Simulation summary

monoclinic Y2Sc4Si6O21 (C2/m) | r2SCAN, at 300 K with vibrations | r2SCAN volume at 300 K including vibrational effects: 12.07 A^3/atom
CF-type CaAl2O4 | r2SCAN, at 300 K with vibrations | r2SCAN volume at 300 K including vibrational effects: 9.53 A^3/atom [observed: CaAl2O4 (P21/c): volume 12.76 Å³/atom (diffraction)]